DFT results

At the r2SCAN+rVV10 shifted to the HSE06 gap level, RbEuI3 (Cmcm) shows an absorption threshold for vertical transitions at α = 1 μm⁻¹ of 3.21 eV, a computed absorption onset energy minus bandgap of 0.07 eV, an absorption threshold for vertical transitions at α = 10 μm⁻¹ of 4.07 eV, a 589 nm absorption coefficient due to k-conserving transitions of 0.00 per μm and an ideal solar conversion efficiency of a 0.5 micron thick PV cell without phonon-assisted absorption of 2.7 %.
According to HSE06, ordered Ga0.25Al0.75Sb (Pmm2) has a cell volume per atom of 29.3 Å^3/atom.
According to r²SCAN, CaPt(BO3)2 (R-3) (at 600 kelvin) has a lattice thermal conductivity of 7.0 W/mK, a lattice thermal conductivity κ_pure of isotopically pure material of 7.1 W/mK, a lattice thermal conductivity at a grain size of 100 nm of 5.2 W/mK, a thermal diffusivity of the lattice of 2.1 mm²/s, an isochoric volumetric heat capacity of 3.28 MJ/(m³ K) and a mode-heat-capacity-weighted average anharmonic linewidth as a percentage of frequency of 2.2.
According to HSE06, Rb3MnSc3S8 (R-3m) has a computed minimum direct band gap of 1.18 eV.
According to r²SCAN, Hf2TaW3 (P6_3/mmc) has a theoretical density of 16.21 g/cm3, an energy above the convex hull of competing phases of 33 meV per atom, a cohesive energy of 7.54 eV atom⁻¹ and a Fermi-level density of states of 0.64 per eV per atom.
At the HSE06 + spin-orbit coupling level, hole carriers in tetraindium triselenide (Pnnm) shows a S at carrier concentration 1e+18 cm⁻³ and T = 300 K of 369 μV K⁻¹, a S at carrier concentration 1e+19 cm⁻³ and T = 300 K of 176 μV K⁻¹ and a S at carrier concentration 1e+20 cm⁻³ and T = 300 K of 43 μV K⁻¹.
According to Stillinger-Weber (force field), Hg3SSe2 (P3m1) (-2.4% uniaxial strain along [11-20]) has a lowest zone-centre optic mode frequency (negative when imaginary) of 22.67 1/cm.
According to r²SCAN, EuMgSi (Pnma) has a Eu-site V_zz of 7.21 ×10²¹ V/m², an EFG asymmetry (Eu) of 0.28, a Eu quadrupolar coupling constant C_Q (absolute value) of 157 MHz, a position of the highest-frequency peak in the europium NQR spectrum of 46.5 MHz, a Mg-site V_zz of 0.61 ×10²¹ V/m² and an EFG asymmetry (Mg) of 0.37.
According to AM05, Al2WO6 (P-31m) ((0001) biaxial strain, ε = -1.2%) has a computed band gap E_g of 2.55 eV.
According to r²SCAN, CaLa2Rh4As3 (P-4m2) has a shortest Rh–As bond length of 2.40 Å, a shortest Ca–Rh bond length of 2.85 Å and a shortest La–Rh bond length of 3.11 Å.
At the r²SCAN level, MnPd14Bi (P4/mmm) shows a computed band gap including spin-orbit coupling of 0.00 eV.
According to r²SCAN, SrGeSe2 (P21/c) has a bulk elastic modulus of 18 GPa.
At the r²SCAN level, SrHfCu10 (Pmmm) shows an E_form of -0.03 eV atom⁻¹.
According to HSE06, RbBa2Ta3O10 (P4/mmm) has a computed minimum direct band gap of 3.84 eV.
At the r²SCAN level, the (001) face of MoOsB4 (Pmma) shows a vacuum work function of 4.84 eV.
At the MACE-MPA-0 (machine-learned potential) level, Ba2IrCuO6 (I4/m) shows a lowest zone-centre optic mode frequency (negative when imaginary) of -41.45 1/cm.
According to HSE06, S on Ta's site in amorphous Ta2O5 (mean over sites) (remark: this method missed its lab check; a learned potential made the glass) has a vertical level position in the gap measured from E_V, charge change 0 to -1 of 3.55 eV, a vertical CTL (0 → -1) depth from the CBM of 1.34 eV, a vertical level position in the gap measured from E_V, charge change -1 to 0 of 0.32 eV and a vertical CTL (-1 → 0) depth from the CBM of 4.53 eV.
According to r²SCAN, the (001) face of Ta4Mn3Fe (Pmmm) (TaMn-terminated, with TaMn and TaMn beneath) has a vacuum work function of 4.85 eV.
At the PBEsol+DMFT level, iron monoboride (Cmcm) (uniaxial strain ∥ [010]: +1%) shows a largest long-lived d-shell local moment in the paramagnetic state of 0.805 Bohr magnetons, a largest instantaneous d-shell moment m_inst of 1.846 Bohr magnetons and a QP mass enhancement of 2.359.
According to r2SCAN-L, TaNi2Cu (I4/mmm) (with the lattice vectors of HfNi2Cu) has a mean density of states in a window of roughly ±0.2 eV centred on E_F of 0.901 states/eV per atom, a Fermi velocity averaged over the Fermi surface of 1.625 10⁵ m/s and a highest spin magnetic moment among all atomic sites of 0.003 Bohr magnetons.
According to r2SCAN+SOC, Lu4AuCu2Ga (R-3m) (on the lattice of Sc4AuCu2Ga) has a mean density of states in a window of roughly ±0.2 eV centred on E_F of 0.526 states/eV per atom.
At the r2SCAN+rVV10 level, C5H6AgNO3 (P2_1) shows a ⟨V_Bader⟩(Ag) of 19.6 Å^3, a ⟨V_Bader⟩(C) of 7.0 Å^3, a ⟨V_Bader⟩(O) of 15.8 Å^3, a ⟨V_Bader⟩(N) of 13.2 Å^3 and a ⟨V_Bader⟩(H) of 5.6 Å^3.
According to OFR2, Mg3TeSe2 (Immm) ((010) biaxial strain, ε = +1%) has a cell volume per atom of 22.1 Å^3/atom.
At the r²SCAN level, Y3Ag2Sn4 (C2/m) shows a ⟨V_Bader⟩(Y) of 17.8 Å^3, a ⟨V_Bader⟩(Ag) of 21.9 Å^3 and a ⟨V_Bader⟩(Sn) of 31.7 Å^3.
According to r2SCAN with HSE06 band edges, the point defect V(F) in SrSc2F8 (C2/m) (lattice site 4i, frac. coords [0.39, 0, 0.22]) has a transition level ε(+1/0) measured from the VBM of 7.03 eV and a transition level ε(+1/0) measured down from the CBM of 1.07 eV.
According to r²SCAN, UCr4C4 (I4/m) has a computed band gap including spin-orbit coupling of 0.00 eV.
According to HSE06, Ba2GeO4 (P21/c) has a computed minimum direct band gap of 5.90 eV and a computed band gap including spin-orbit coupling of 5.83 eV.
At the r²SCAN level, Ti5MoGa2 (P-4m2) shows a Mo-site V_zz of 16.2 ×10²¹ V/m², an EFG asymmetry (Mo) of 0.00, a Mo quadrupolar coupling constant C_Q (absolute value) of 8.60 MHz, a position of the highest-frequency peak in the molybdenum NQR spectrum of 2.58 MHz, a Ga-site V_zz of 0.96 ×10²¹ V/m² and an EFG asymmetry (Ga) of 0.42.
At the r2SCAN+U level, vanadium(IV) oxyfluoride (P1) shows a cell volume per atom of 12.4 Å^3/atom.
According to r²SCAN, Ag2PdCr2S6 (C2/m) has an Ag 4d orbital occupancy per atom of 9.8, a mean energy of the filled silver 4d states measured from the valence band edge of -3.55 eV, a Pd 4d orbital occupancy per atom of 8.5, a mean energy of the filled palladium 4d states measured from the valence band edge of -4.05 eV, a Cr 3d orbital occupancy per atom of 4.7 and a mean energy of the filled chromium 3d states measured from the valence band edge of -2.09 eV.
According to Boltzmann equation in PET-MAD, on a structure that the potential relaxed and DFT didn't, YGG garnet (temperature: 300) has a proportion of lattice thermal conductivity due to interband phonon tunnelling at 300 K (Boltzmann transport, machine-learned interatomic potential) of 11.00 %, a 4ph share of the total scattering rate of heat-carrying phonons at 300 K (phonon BTE with an ML potential) of 2.0 %, a thermal-conductivity-weighted median phonon mean free path at 300 K from the BTE with a machine-learning interatomic potential of 125.1 nm, an a-axis lattice thermal conductivity at 300 K (BTE, machine-learned potential) of 9.46 W/mK, a κ_L along b at 300 K (BTE, MLIP) of 9.46 W/mK and a κ_L along c at 300 K (MLIP-BTE) of 9.46 W/mK. As measured, Y3Ga5O12 (Ia-3d) has a thermal conductivity of 9 W/(m K) (300 K) and a thermal conductivity of 9 W/(m K) (garnet, single crystal, 300 K).
At the r²SCAN level, a Cr(i)-Ga(Si) pair in c-elemental silicon shows a transition level ε(+1/0) measured from the VBM of 0.11 eV.